Compound, Space group, Theory, Cell volume per atom [Å³ per atom], measured
cubic spinel Zn₂GeO₄, Fd3̄m, DFT (PBEsol), 10.4, Zn2GeO4 (R-3): volume = 13.41 Å³/atom (diffraction)
InGa₃Al₄N₆P₂, Cm, DFT (PBEsol), 13.4, -
Cu7Si2, P-3m1, MS2, 11.6, -
LaPd₃Ga, Imma, DFT (r2SCAN), 20.1, -